Within MACE-MPA-0 (machine-learned potential), NiAl2 [P-3m1] is found to have a volume of 13.8 Å³/atom.
Within PBEsol+DMFT at 600 K, paramagnetic, BaMnS2 [P4/nmm, #129] (double counting: following, kelvin: 600) is found to have a gap of the paramagnet by DMFT of 1.5 eV, a paramagnet's largest lasting local moment along one axis by DMFT of 4.7 μB and a largest instantaneous local moment along one axis by DMFT of 4.70 μB.
Within HSE06, a H-for-F substitution (next to 2 Hf and 1 Ti) in F2HfN2Ti [Pm, #6] (1 out of 8) is found to have a theoretical widest gap near the Fermi level of 3.095 eV and a theoretical gap between filled and empty levels of 3.095 eV.
Al4PAsSb2 [I-42m] was studied in PET-OMat-S+D3(BJ) (machine-learned potential), where its shear modulus (Hill average) equals 34.41 GPa, its Young's modulus (Hill average) equals 87.98 GPa, its elastic constant C11 equals 96.46 GPa, its elastic constant C12 equals 51.99 GPa, its elastic constant C13 equals 50.20 GPa and its elastic constant C33 equals 97.77 GPa.
BiBrO2Pd [I4mm, #107] was studied in HSE06, where its theoretical band gap equals 1.73 eV.
Within r²SCAN, C4CsO4Tl [Cm, #8] is found to have an energy of formation of -0.88 eV/atom.
F4Na2Pd [P21/c, #14] was studied in r²SCAN, where its theoretical least direct gap equals 1.78 eV.
Within PBE+D3(BJ), an ultrathin sheet of S4Se2W3 [Cm, #8] (1L) is found to have a cleavage energy of 0.56 J/m2.
Within GGA-PBEsol, a (11-20)-oriented CGe2Si surface [P3m1, #156] (7.0 Å thick film) is found to have a surface ionization energy of 4.57 eV.
BCl2H4Tl3 [P3m1, #156] was studied in vdW-DF-cx, where its density equals 6.46 g/cm³.
Within r²SCAN, wurtzite SZn is found to have a bulk modulus of 78 GPa. In experiments on SZn (P63mc), the bulk modulus is 76.4 GPa (single crystal).
Within PET-OMAD-S (machine-learned potential), γ-AgMgSb (P = 3 GPa) is found to have a volume of 21.6 Å³/atom. Experiment gives AgMgSb (I-4c2) at ambient pressure a volume of 22.27 Å³/atom (diffraction).